First-principles data

ScHfAsTe2 (R3m) by r2SCAN+rVV10 → net magnetic moment μ 0.00 μB/atom
MnO₂ (P4₂/m) by a study of an altermagnet's splitting in HSE06 (with r2SCAN's k-mesh correction) → average altermagnetic spin splitting (HSE06) 0.036 eV
TlC₂O₂ (C2/m) by DFT (r2SCAN) → mass per unit volume 5.32 g/cm^3, atomisation energy per atom 5.26 eV/atom
MoInI₂Br₄ (Pmma) by r2SCAN+U+rVV10 → site magnetic moment (max.) 2.29 Bohr magnetons, volume magnetization μ0M 0.00 T, E(lowest non-FM order) − E(FM) -107.8 meV per magnetic atom
TiTaGe2 (R-3m) by DFT (r2SCAN) → C13 115.6 GPa, C33 181.9 GPa, C44 99.94 GPa, orientationally averaged unscreened plasma frequency 4.301 eV, in-plane Drude plasma frequency 4.357 eV, c-axis unscreened plasma energy 4.188 eV
Li₅Ba (P6/mmm) by DFT-PBEsol → ρ(300 K) 51.0 μΩ cm
Al₇Cu₇Pt₂ (C2/m) by DFT (r2SCAN) → mass per unit volume 7.55 g/cm^3, E_hull (compound itself excluded from the hull) 100 meV atom⁻¹, atomisation energy per atom 4.39 eV/atom, density of states at the Fermi energy 0.24 per eV per atom
LuAsSe (P4/nmm) by DFT (r2SCAN) → net magnetic moment μ 0.00 μB/atom
SnO (Pca21) by DFT-PBE → computed Eg^dir 1.79 eV [expt.: SnO (P4/nmm): smallest direct gap 2.5 eV]
PtTl (P6/mmm) by r2SCAN+rVV10 → formation energy from the elements -0.15 eV/atom
NaPO₃ (P3₁) by hybrid DFT (HSE06) → computed Eg^dir 7.03 eV, mass per unit volume 2.30 g/cm^3, E_hull (compound itself excluded from the hull) 47 meV atom⁻¹ [expt.: NaPO3 (phase not stated): density 2.58 g/cm³]
CdLi₂TeI₂ (Imm2) by r2SCAN+rVV10 → mass per unit volume 4.22 g/cm^3, E_hull (compound itself excluded from the hull) 78 meV atom⁻¹, atomisation energy per atom 2.67 eV/atom
CdZnO2 (P-4m2) by DFT (r2SCAN) → effective mass of electrons 0.08 mₑ
AgO (P21/c) by DFT (r2SCAN) → net magnetic moment μ 0.00 μB/atom
defect chalcopyrite Ga₂ZnSe₄ by Pollmann-Büttner model on r2SCAN, with the ions' screening → direct exciton binding energy including phonon screening 0.0201 eV, phonon-screened direct exciton radius 35.7 Å
TlTaF6 (P42/mcm) by DFT (r2SCAN) → mass per unit volume 5.63 g/cm^3, E_hull (compound itself excluded from the hull) 10 meV atom⁻¹, atomisation energy per atom 5.11 eV/atom
Co₂P (Pnma) by r2SCAN+rVV10 → site magnetic moment (max.) 1.20 Bohr magnetons, volume magnetization μ0M 0.00 T, Fermi-level spin polarization magnitude 0.0 %, E(lowest non-FM order) − E(FM) -28 meV per magnetic atom
YCl, freestanding sheet by DFT (LDA) → computed energy gap 0.00 eV
Pd₂YLaSi₆ (P4mm) by DFT (r2SCAN) → computed energy gap 0.00 eV
FeSbO₄ (Pmn2₁) by r2SCAN+U → formation energy from the elements -1.61 eV/atom
Al₂MgSe₄ (R3̄m) by r2SCAN+rVV10 → mass per unit volume 4.41 g/cm^3, atomisation energy per atom 3.93 eV/atom
AlZr₃N (Cmcm) by DFT (r2SCAN) → mass per unit volume 5.97 g/cm^3, E_hull (compound itself excluded from the hull) -44 meV atom⁻¹, atomisation energy per atom 6.19 eV/atom, density of states at the Fermi energy 0.51 per eV per atom
antifluorite Na2Se (Fm-3m), +3% uniaxial strain along [001] by HSE06+D3(BJ) → computed lowest direct bandgap 2.953 eV
Rh₅La₂B₄ (Fmmm) by DFT-PBE → net magnetic moment μ 0.00 μB/atom
SnHfO₄ (F4̄3m) by DFT-PBE (remark: without LO-TO splitting) → maximum zone-center phonon frequency (no LO-TO splitting) 940 cm⁻¹
Rb₅TeCl₃ (P4/mmm) by r2SCAN+rVV10 → mass per unit volume 3.37 g/cm^3, atomisation energy per atom 3.05 eV/atom
Ga₂Y (P6/mmm), under an applied pressure of 2 GPa by DFT (r2SCAN) → volume per atom 20.3 Å³/atom [expt.: Ga2Y (P6/mmm) at ambient pressure: volume 21.05 Å³/atom (diffraction)]
rock-salt NbC (Fm-3m), +2.4% uniaxial strain along [110], other dimensions held by PET-OMAD-S (machine-learned potential) → elastic strain energy 8.083 meV atom⁻¹, σ_uniaxial (tensile > 0) 9.796 GPa
AuLi₃S₂ (Ibam) by DFT (r2SCAN) → volume per atom 17.1 Å³/atom [expt.: volume 17.04 Å³/atom (153 K, diffraction)]
La2HfN2Te2 (I4/mmm) by r2SCAN+rVV10 → volume per atom 22.3 Å³/atom
CrO₂H₂ (I4₁22) by DFT (r2SCAN) → site magnetic moment (max.) 2.95 Bohr magnetons, volume magnetization μ0M 0.00 T, E(lowest non-FM order) − E(FM) -31 meV per magnetic atom
InCuGeSe₄ (I4̄) by r2SCAN+rVV10 → net magnetic moment μ 0.00 μB/atom